First-principles data

wurtzite AlAs (P6_3mc) was studied in HSE06, where its calculated electronic band gap equals 2.43 eV. Experiment gives AlAs (F-43m) a band gap of 2.16 eV.

Tl3BiAu2Te4 (C2/m) was studied in r2SCAN+rVV10, where its calculated electronic band gap equals 0.53 eV.